When BiInSe2 in R-3m is calculated with r²SCAN+rVV10, the cell volume per atom is 28.1 Å3/atom. When NaAsH2 in Cm is calculated with GGA-PBEsol, the cell volume per atom is 16.2 Å3/atom. When CuTa2Te4 in Pm, monoclinic is calculated with r²SCAN, the cell volume per atom is 24.7 Å3/atom. When CaBi2O4 in C2/m, monoclinic is calculated with GGA-PBEsol, the cell volume per atom is 17.1 Å3/atom. We ran MS1 on Al2PAs in P-4m2, tetragonal (external pressure of 1 GPa) and found that its cell volume per atom is 21.6 Å3/atom. We ran rev-vdW-DF2 on HfW2O8 in P-3m1, trigonal and found that its cell volume per atom is 16.2 Å3/atom. When PbSbNO2 in P4/mmm, tetragonal is calculated with r²SCAN, the cell volume per atom is 13.3 Å3/atom. We ran MACE-MPA-0 (machine-learned potential) on GdRu2 in Fd-3m, cubic (remark: not the ground state) and found that its cell volume per atom is 18.1 Å3/atom. We ran SevenNet-l3i5 (machine-learned potential) on Zr2Pd2AlSb in I-42d and found that its cell volume per atom is 21.0 Å3/atom. When Na2Si2O5 in P21/c, monoclinic is calculated with r²SCAN, the cell volume per atom is 13.5 Å3/atom. Experimentally, Na2Si2O5 (P21/c) has a volume of 13.64 Å³/atom (diffraction). When Ba2InAsSe5 in Cmc21, orthorhombic is calculated with r²SCAN+rVV10, the cell volume per atom is 28.9 Å3/atom. When ScVIr6 in P4/mmm is calculated with GGA-PBEsol, the cell volume per atom is 14.2 Å3/atom.